* Ge1 H1 La1 Mg1 (P4/nmm): r2SCAN enthalpy of formation -0.76 eV per atom
* Al1 O4 Ta1 (P2₁/c), 300 K: r2SCAN lattice thermal conductivity 9.3 W/(m·K), isotopically pure κ_ph 9.3 W/(m·K), polycrystalline lattice thermal conductivity (100 nm grain size) 7.0 W/(m·K), thermal diffusivity α (lattice only) 3.3 mm²/s, ρc_v 2.85 MJ/(m³ K), heat-capacity-weighted anharmonic linewidth-to-frequency ratio in percent 2.6; vs experiment: Al1 O4 Ta1 (C2/m): thermal conductivity 3.9 W/(m K) (polycrystal, 94.5% dense, 298 K, laser flash with DSC heat capacity)
* orthorhombic Pd₇Se₄(100) grown on monoclinic BiO₂(100): r2SCAN+rVV10 minimum interfacial distance 2.04 Å
* Ge1 N1 Ti2 (R3̄m), (112̄0) facet, 6.0 Å thick layer: r2SCAN surface formation energy 1.86 J m⁻²